When ScSr₂Sb₂ (space group Ibam, no. 72) is calculated with r²SCAN+rVV10, the unsigned quadrupole coupling constant (QCC) of Sc is 17.3 MHz, the highest NQR transition frequency for Sc is 3.54 MHz, the EFG tensor eigenvalue V_zz for Sb is 8.05 ×10²¹ V/m², the EFG asymmetry parameter η at the Sb site is 0.22, the unsigned quadrupole coupling constant (QCC) of Sb is 106 MHz and the highest NQR transition frequency for Sb is 31.4 MHz. When Na₂AsS₃ (space group C2/m, no. 12) is calculated with r²SCAN with spin–orbit coupling, the VB spin splitting is 0.00 meV, the coefficient α of the SOC-induced valence-band spin splitting is 0.00 eV Å, the spin-orbit-induced spin splitting in the conduction band is 0.00 meV and the coefficient α of the linear-in-k spin splitting in the conduction band is 0.00 eV Å. We ran r²SCAN+U+rVV10 on Co₂CuCsCl₆ (space group C2/c, no. 15) and found that its EFG tensor eigenvalue V_zz for Cs is 0.53 ×10²¹ V/m², its EFG asymmetry parameter η at the Cs site is 0.30, its unsigned quadrupole coupling constant (QCC) of Cs is 0.044 MHz, its highest NQR transition frequency for Cs is 0.009 MHz, its EFG tensor eigenvalue V_zz for Cu is 3.58 ×10²¹ V/m² and its EFG asymmetry parameter η at the Cu site is 0.05. When GaKSe₂ (space group C2/c, no. 15) is calculated with r²SCAN+rVV10, the stiffness matrix element C46 is 0.1 GPa. When ZrNi (space group Pnma) is calculated with DFT-r2SCAN, the interband part of Im ε(ω) at a photon energy of 0.5 eV is 78, the interband part of Im ε(ω) at a photon energy of 0.75 eV is 49, the interband part of Im ε(ω) at a photon energy of 1 eV is 45, the interband part of Im ε(ω) at a photon energy of 1.25 eV is 31, the interband part of Im ε(ω) at a photon energy of 1.5 eV is 24 and the interband part of Im ε(ω) at a photon energy of 2 eV is 25. When a (1 0 0)-oriented surface of Ga₂Ru₄NbTi (space group P4/mmm, no. 123) is calculated with DFT-PBEsol, the γ_surf is 2.49 J/m2. We ran r²SCAN+rVV10 on Pm-3m Ba3SnO(100) on Cmc21 K2Se3(010) and found that its shortest interatomic distance across the interface is 3.03 Å and its dipole potential step across the interface is -1.97 eV. We ran WC on L21 TiMnCo₂ and found that its total magnetic moment per atom is 1.24 Bohr magnetons per atom. We ran DFT-r2SCAN on Pt₃RhY₂Ge₄ (space group P4̄m2, no. 115) and found that its abs. cross section per particle volume (small sphere in water, 400–700 nm) is 19 μm²/μm³ and its abs. cross section per particle volume (small sphere in water, 700–1350 nm) is 6.2 μm²/μm³. We ran DFT-r2SCAN on BiCa₂O₄ (space group Pbam, no. 55) and found that its Bi 6s electron count per atom (filled states) is 1.4, its mean energy of the filled bismuth 6s states measured from the Fermi level is -9.35 eV, its Bi 6p electron count per atom (filled states) is 1.2, its mean energy of the filled bismuth 6p states measured from the Fermi level is -5.11 eV, its O 2p electron count per atom (filled states) is 5.2 and its mean energy of the filled oxygen 2p states measured from the Fermi level is -3.36 eV. When AgPt₁₅Si₈ (space group I4̄m2, no. 119) is calculated with DFT-r2SCAN, the ρ_calc is 14.47 g/cm^3, the E_compound − E_competing phases is 37 meV atom⁻¹, the cohesive energy is 5.92 eV per atom and the DOS at E_F is 0.23 per eV per atom. When AlTc₃W₂ (space group P4/mmm, no. 123) is calculated with DFT-r2SCAN, the ρ_calc is 12.91 g/cm^3, the E_compound − E_competing phases is -39 meV atom⁻¹, the cohesive energy is 6.66 eV per atom and the DOS at E_F is 0.37 per eV per atom. When Ni₉CrSi₂ (space group P4/mmm, no. 123) is calculated with DFT-r2SCAN, the Cr 3d electron count per atom (filled states) is 5.1, the mean energy of the filled chromium 3d states measured from the Fermi level is -2.56 eV, the Ni 3d electron count per atom (filled states) is 8.9, the mean energy of the filled nickel 3d states measured from the Fermi level is -2.19 eV, the Si 3p electron count per atom (filled states) is 3.0 and the mean energy of the filled silicon 3p states measured from the Fermi level is -5.13 eV. When Sc2NiTl (space group P4/mmm) is calculated with MACE-MPA-0 (machine-learned potential), the lowest zone-centre optic mode frequency (negative when imaginary) is 69.20 cm^-1. We ran DFT-r2SCAN on Mg5Pt6Sn (space group Cmmm) and found that its abs. cross section per particle volume (small sphere in water, 400–700 nm) is 19 μm²/μm³ and its abs. cross section per particle volume (small sphere in water, 700–1350 nm) is 4.8 μm²/μm³. We ran DFT-r2SCAN on Sr2YTaO6 (space group Fm-3m) and found that its average net Bader charge per Sr atom is 1.66 e, its average net Bader charge per Y atom is 2.20 e, its average net Bader charge per Ta atom is 3.02 e and its average net Bader charge per O atom is -1.42 e. We ran PET-MAD-S 1.6 (machine-learned potential) on MgAu₃ (space group I4/mmm, no. 139) and found that its mean atomic volume is 17.6 Å³ per atom. Experimentally, MgAu3 (Cmcm) has a volume of 16.92 Å³/atom (diffraction). When KMg₆P₇O₂₄ (space group P2₁/m, no. 11) is calculated with DFT-HSE06, the calculated direct band gap is 7.41 eV and the calculated energy gap including spin-orbit interaction is 7.33 eV. We ran r²SCAN+U on Cr₂CdNdO₈ (space group I4̄m2, no. 119) (remark: 4f levels left out) and found that its calculated direct band gap is 0.33 eV. When LiIn2NpCl6 (space group C2/m) is calculated with r²SCAN+U, the total magnetic moment per atom is 0.40 Bohr magnetons per atom. We ran DFT-r2SCAN on Cu₅Pd₂Mn (space group Pbam, no. 55) and found that its ħω_p is 4.89 eV, its Fermi velocity v_F (rms) is 6.74 ×10⁵ m/s, its bulk resistivity × electron mean free path is 15.0 ×10⁻¹⁶ Ω m², its lowest plasma frequency ω_p is 4.64 eV, its highest plasma frequency ω_p in any direction is 5.15 eV and its ρ_0λ along the best axis is 13.6 ×10⁻¹⁶ Ω m². When Mg5AgAu4 (space group P4/mmm) is calculated with DFT-r2SCAN, the nearest-neighbour bond length d(Mg–Au) is 2.81 Å and the nearest-neighbour bond length d(Mg–Ag) is 2.87 Å. When VK₂CsF₆ (space group P2₁/c, no. 14) is calculated with r²SCAN+U, the magnetisation μ_0M is 0.13 T. We ran r²SCAN shifted to the HSE06 gap on Eu2Ti2O7 (space group Fd-3m) and found that its direct absorption onset at α = 10 μm⁻¹ is 3.40 eV, its α_direct at λ = 589 nm is 0.00 per μm and its ideal solar cell efficiency for a 0.5 μm thick absorber with direct absorption only is 2.1 %. When the V_Sc defect in ScKO₂ (space group R3̄m, no. 166) is calculated with r²SCAN with HSE06 band edges, the (2-/3-) triple acceptor level above the valence band is 2.12 eV and the (2-/3-) triple acceptor level below the conduction band is 3.25 eV. We ran DFT-r2SCAN on YAsSe (space group Pnma, no. 62) and found that its mean vibrational frequency is 147 cm^-1, its Debye temperature Θ_D based on the mean phonon frequency ⟨ω⟩ is 281 K, its largest phonon band gap is 0 cm^-1, its ZPE is 27.3 meV atom⁻¹ and its specific heat at constant volume at 298 K is 0.295 J/g·K. When Zr2Mn3Ga (space group R-3m) is calculated with DFT-r2SCAN, the g(E_F) is 0.71 per eV per atom. We ran TASK on TaWS₄ (space group P6̄m2, no. 187) and found that its density of states within about 0.2 eV of the Fermi energy is 0.368 states/eV per atom. We ran DFT-r2SCAN on Al₂Zn₁₅La₂ (space group R3̄m, no. 166) and found that its lanthanum 5d density of states at the Fermi energy per eV per lanthanum atom is 0.49, its lanthanum 4f density of states at the Fermi energy per eV per lanthanum atom is 0.098, its zinc 3d density of states at the Fermi energy per eV per zinc atom is 0.005 and its aluminum 3p density of states at the Fermi energy per eV per aluminum atom is 0.18. We ran DFT-r2SCAN on Cs4SrF6 (space group R-3c) and found that its mean atomic volume is 24.7 Å³ per atom. When CuNi₃La₄ (space group Pmm2, no. 25) is calculated with DFT-r2SCAN, the lanthanum 5d density of states at the Fermi energy per eV per lanthanum atom is 1.08, the lanthanum 4f density of states at the Fermi energy per eV per lanthanum atom is 0.10, the nickel 3d density of states at the Fermi energy per eV per nickel atom is 0.33 and the copper 3d density of states at the Fermi energy per eV per copper atom is 0.099. When the Hf_Ca defect in Y₃Ca (space group P6₃/mmc, no. 194) (1 in 6) is calculated with rMS-RPBEl (remark: doubtful: it includes the strain energy of another functional's geometry), the ΔE_sub is -0.12 eV.